Calculated properties

When Al3 Cu1 Sc1 Ti1 (P3m1) (1 + 1 superlattice) is calculated with LDA, the DOS within ~0.4 eV of EF is 0.566 states/eV per atom.
We ran r2SCAN on Co2 Ge2 Yb1 (I4/mmm) and found that its density of states at the Fermi energy is 0.62 per eV per atom.
We ran r2SCAN on As1 Ga1 Pd3 (Pmc2_1) and found that its formation energy per atom is -0.45 eV/atom.
When a Ca0.6La0.4O1.2/4H-SiC stack is calculated with r2SCAN with hybrid band edges (remark: a learned potential made the glass; this method failed a lab check: barrier for electrons), the electron barrier from the semiconductor into the insulator is -0.536 eV.
When N-phase sodium niobate is calculated with HSE06, the computed direct band gap is 4.32 eV. Experiment gives NaNbO3 (Pbcm) a smallest direct gap of 4.45 eV (295 K, spectroscopic ellipsometry).
When Sr2MgZn (R3m) is calculated with PBEsol, the ρ0λ averaged over transport directions is 16.71 10⁻¹⁶ Ω m², the (ρλ)_ab is 15.52 10⁻¹⁶ Ω m², the ρλ product along [001] is 19.73 10⁻¹⁶ Ω m², the νH is 0.379, the polycrystalline P-wave velocity is 2.801 km s⁻¹ and the speed of sound (shear waves, polycrystal) is 1.236 km s⁻¹.
When Ca1 Cd2 O4 Rb2 (C2/m) is calculated with HSE06, the computed electronic band gap is 2.54 eV.
When D03 LaMg3 is calculated with r2SCAN, the temperature coefficient of resistivity at 300 K is 0.36 % per K, the 77 K resistivity is 3.5 uOhm cm, the 8 nm wire resistivity at 300 K along the best of three axes is 38 uOhm cm, the 300 K current-weighted mean free path of conduction electrons is 9.0 nm, the Drude momentum relaxation time at 300 K is 14 fs and the Wiedemann–Franz estimate of κe at T = 300 K is 37 W m⁻¹ K⁻¹.